* NaLa2GaS5 (space group Cmc21): HSE calculated band gap 2.2 eV
* GeTe (space group P3m1): HSE calculated band gap 0.0 eV; vs expt.: GeTe (distorted rock salt, R3m): band gap 0.6 eV
* Mg2SnO4 (space group Cmc21): GW (G0W0 from HSE06) calculated band gap 5.3 eV
* Ni2WSe4 (space group I-42m): HSE calculated band gap 1.5 eV
* Ga2O3 (space group P63/mmc): HSE calculated band gap 3.9 eV; vs expt.: Ga2O3 (C2/m): band gap 4.9 eV (bulk)
* Ge4S5 (space group Immm): r²SCAN+rVV10 calculated band gap 0.0 eV
* Sr2PdAuN (space group P4/mmm): HSE12 (remark: doubtful) calculated band gap 0.4 eV
* RbSnICl2 (space group P21/m): HSE calculated band gap 2.7 eV
* NbRuN2 (space group Pmc21): HSE calculated band gap 0.0 eV
* Er4SiTe3 (space group Cmmm): r²SCAN+rVV10 (remark: 4f levels left out) calculated band gap 0.0 eV
* P (space group Pa-3): HSE06+D3(BJ) calculated band gap 2.4 eV; vs expt.: P (orthorhombic layered black phosphorus, Cmce): band gap 0.3 eV (electrical measurements)
* Ag2H2F5 (space group Immm), (010) surface, 4.8 Å film: HSE calculated band gap 0.0 eV
* Cu2ZnZrS4 (space group I-42m): HSE calculated band gap 2.1 eV
* PrTiN2 (space group Pmmn): r²SCAN (remark: 4f levels left out) calculated band gap 0.0 eV
* Si3B4O12 (space group C2): HSE calculated band gap 8.1 eV
* NiMn2S4 (space group Fd-3m): HSE calculated band gap 0.0 eV